r2SCAN+rVV10 run on Y4Sb2PTe (P2/m) finished: Fermi-level DOS projected onto Y 4d orbitals (per eV per Y atom) = 0.37, Fermi-level DOS projected onto Sb 5s orbitals (per eV per Sb atom) = 0.002, Fermi-level DOS projected onto Sb 5p orbitals (per eV per Sb atom) = 0.081, Fermi-level DOS projected onto P 3p orbitals (per eV per P atom) = 0.055, Fermi-level DOS projected onto Te 5s orbitals (per eV per Te atom) = 0.003, Fermi-level DOS projected onto Te 5p orbitals (per eV per Te atom) = 0.055
GGA-PBEsol run on In2Ru2LaB (P4/mmm) finished: V/N = 18 Å³/atom
GGA-PBEsol run on AuPt2Fe (110) (P4/mmm), 3.9 Å film finished: ⟨d_NN⟩ = 2.602 Å, slab thickness between the outermost nuclei = 2.073 Å, closest atom–atom distance = 2.520 Å
r2SCAN+rVV10 run on TaIrO5 (P2/m) (remark: the magnetic order is undecided) finished: largest local moment = 0.22 μB, saturation magnetization = 0.04 T, abs(P(E_F)) = 13 %, lowest energy among non-FM spin configurations, referenced to FM = -0.1 meV per magnetic atom
r2SCAN meta-GGA run on GaMgLa (P-62m), neutral V(Ga) defect, site 1a at 0 0 0, Ga-rich finished: unrelaxed formation energy E_f = 2.50 eV
r2SCAN meta-GGA run on Cu2ZrSi2 (I4/mmm) finished: ρ_ph(300 K) along the best-conducting direction (r2SCAN, SOC-corrected where applicable) = 24.61 μΩ·cm
r2SCAN+rVV10 shifted to the HSE06 gap run on CdLi2Cs2Cl6 (C2/m) finished: RI at 589 nm (vibration direction 15° from a) = 1.68, b-axis refractive index at 589 nm = 1.68, refractive index n for 589 nm light polarised at 43° to the c axis = 1.69
r2SCAN+rVV10 run on GeS (P4/nmm) finished: formation energy relative to the convex hull = 110 meV per atom, cohesive energy (E_coh) = 3.76 eV per atom, mass per unit volume = 4.21 g/cm³ [lab value: GeS (Pnma): cohesive energy = 715 kJ/mol (heats of formation); GeS (amorphous): density = 3.31 g/cm³ (red-brown form, specific gravity)]
r2SCAN+SOC run on Au2Pt4Cd3Mg3 (I4/mmm) (remark: doubtful) finished: alloy formation enthalpy from the P4/mmm parent compounds Mg3Pt2Au and Cd3Pt2Au = 0.532 meV per atom
r2SCAN meta-GGA run on SnZn2Rh4Zr (P4/mmm) finished: reflectivity at 450 nm = 52 %, reflectivity at 550 nm = 54 %, reflectivity at 633 nm = 51 %, reflectivity at 650 nm = 50 %
r2SCAN meta-GGA run on ULi6O6 (R-3m) finished: average QTAIM atomic volume of Li = 3.1 Å^3, average QTAIM atomic volume of U = 14.5 Å^3, average QTAIM atomic volume of O = 18.5 Å^3
r2SCAN+rVV10 with HSE06 band edges run on film of barium hexafluorogermanate (01-12) on aluminum fluoride (10-14) finished: valence band offset (BaGeF6 relative to AlF3) = 1.29 eV, conduction band offset (BaGeF6 relative to AlF3) = -0.90 eV
r2SCAN meta-GGA run on Pt5Ba2Si4 (C2/m) finished: average QTAIM atomic volume of Ba = 26.5 Å^3, average QTAIM atomic volume of Pt = 26.0 Å^3, average QTAIM atomic volume of Si = 12.3 Å^3
r2SCAN + spin-orbit coupling run on Lu2ZrO5 (Cmcm), electrons finished: absolute Seebeck coefficient S(T = 900 K) at doping level N = 1e+18 cm⁻³ = -576 uV/K, absolute Seebeck coefficient S(T = 900 K) at doping level N = 1e+19 cm⁻³ = -380 uV/K, absolute Seebeck coefficient S(T = 900 K) at doping level N = 1e+20 cm⁻³ = -204 uV/K, absolute Seebeck coefficient S(T = 900 K) at doping level N = 1e+21 cm⁻³ = -115 uV/K
r2SCAN+U shifted to the HSE06 gap run on Li3MoCl6 (P-31c) finished: ordinary index n_o at 589 nm (E ⊥ c) = 1.88, refractive index n in the crystallographic c direction at λ = 589 nm = 1.90
r2SCAN meta-GGA run on rhombohedral SnCdO3 finished: avg. on-site spring constant k of Cd = 135 N/m, avg. on-site spring constant k of Sn = 410 N/m, avg. on-site spring constant k of O = 197 N/m
r2SCAN meta-GGA run on PtSe2 (Cmcm) finished: unscreened Drude plasma energy = 5.81 eV, minimum Drude plasma frequency over polarization directions = 1.42 eV, lowest bulk plasmon energy = 20.77 eV, solar absorptance at zero transmittance = 39 %, width of the hyperbolic frequency range = 1.45 eV [lab value: PtSe2 (P-3m1): plasma energy = 1.09 eV (in the basal plane, 10 K, Drude-Lorentz fit to infrared conductivity)]
r2SCAN meta-GGA run on AlCo3Nb2 (0001) (P6_3/mmc) finished: surface formation energy = 2.4 J m⁻²
r2SCAN meta-GGA run on Ti4O5 (I4/m), -2% biaxial strain in the (001) plane finished: lattice parameter a = 6.464 Å, c-axis lattice parameter = 4.179 Å, mass per unit volume = 5.163 g/cm³, ⟨d_NN⟩ = 2.002 Å, minimum first-shell coordination distance d_min of Ti = 1.972 Å, longest Ti bond length in the first coordination shell = 2.110 Å [lab value: unstrained TiO1.25 (I4/m): a = 6.594 Å (ordered tetragonal superstructure, long annealed at 700 and 400 C)]
r2SCAN + spin-orbit coupling run on Pt2ZrMgSb2 (I-42d) (remark: The undoped crystal's own electrons and holes change the coefficient by 10 μV/K or more up to 10¹⁹ per cm³ at 600 K and up to 10¹⁹ at 900 K, and the second set's often at heavier doping and lower temperature too. Those values hang on the gap, and on giving electrons and holes the same relaxation time. HSE06 gives these bands a gap of 0.46 eV) finished: conductivity-to-relaxation-time ratio (undoped, a direction, 300 K) = 0.0053 ×10¹⁸ per Ω m s, conductivity-to-relaxation-time ratio (undoped, a direction, 600 K) = 0.14 ×10¹⁸ per Ω m s, conductivity-to-relaxation-time ratio (undoped, a direction, 900 K) = 0.63 ×10¹⁸ per Ω m s, undoped conductivity σ along lattice vector c divided by scattering time τ at 300 K = 0.012 ×10¹⁸ per Ω m s, undoped conductivity σ along lattice vector c divided by scattering time τ at 600 K = 0.24 ×10¹⁸ per Ω m s, undoped conductivity σ along lattice vector c divided by scattering time τ at 900 K = 0.85 ×10¹⁸ per Ω m s
HSE06 hybrid DFT run on GeSi3 (R-3m) finished: computed energy band gap = 1.1 eV
r2SCAN+rVV10 run on CrZn2S4 (Pmn2_1) finished: magnetization M = 0.0 Bohr magnetons per atom
r2SCAN meta-GGA run on K2NiF4-type FeSr2O4 (001), O termination above Sr finished: surface formation energy = 0.7 J m⁻²
HSE06 hybrid DFT run on YScO4 (Cm), (010) surface, 3.5 Å film finished: CBM depth below vacuum = 1.6 eV
r2SCAN+rVV10 run on C14H12N2O6Zn (C2/c) finished: single-crystal elastic constant C44 = 7.7 GPa, single-crystal elastic constant C55 = 8.7 GPa, single-crystal elastic constant C66 = 19.9 GPa, single-crystal elastic constant C15 = -4.5 GPa, single-crystal elastic constant C25 = -5.8 GPa, single-crystal elastic constant C35 = 4.1 GPa
r2SCAN meta-GGA run on TaLiSiO5 (P2_1/c) finished: main component V_zz of the EFG tensor at Li = -0.091 ×10²¹ V/m², asymmetry parameter η of the Li EFG tensor = 0.61, Li quadrupolar coupling constant C_Q (absolute value) = 0.088 MHz, highest Li NQR frequency = 0.046 MHz, main component V_zz of the EFG tensor at Ta = -9.19 ×10²¹ V/m², asymmetry parameter η of the Ta EFG tensor = 0.78
r2SCAN+rVV10 shifted to the HSE06 gap run on BaLiSbSe3 (Pbam) finished: index of refraction for a-polarized light (589 nm) = 2.70, b-axis refractive index at 589 nm = 2.64, refractive index n in the crystallographic c direction at λ = 589 nm = 2.66
HSE06 hybrid DFT run on ZrCa4N4 (2-21) (P-1), ZrCa4N4 termination above ZrCa4N4, from the bulk band edges finished: surface ionization energy = 3.1 eV
r2SCAN+rVV10 run on CsRbTe5 (Cm) finished: single-crystal elastic constant C11 = 29.0 GPa, single-crystal elastic constant C12 = 14.5 GPa, single-crystal elastic constant C13 = 13.8 GPa, single-crystal elastic constant C22 = 26.9 GPa, single-crystal elastic constant C23 = 8.4 GPa, single-crystal elastic constant C33 = 30.0 GPa
r2SCAN meta-GGA run on InAu2Mg (Pm) finished: In quadrupolar coupling constant C_Q (absolute value) = 122 MHz, highest In NQR frequency = 20.4 MHz
r2SCAN meta-GGA run on SnAl2MgSr (Imm2) finished: C_abs/V of a small sphere in water (400–700 nm) = 10 μm²/μm³, C_abs/V of a small sphere in water (700–1350 nm) = 5.3 μm²/μm³
r2SCAN+D3(BJ) run on Ga5InTeSe3S2 (Cm) finished: directional harmonic mean hole mass ⟨1/m_h*⟩⁻¹ = 0.361 mₑ, alloy formation enthalpy from the Cm parent compounds InGa5TeSe5 and InGa5TeS5 = 0.657 meV per atom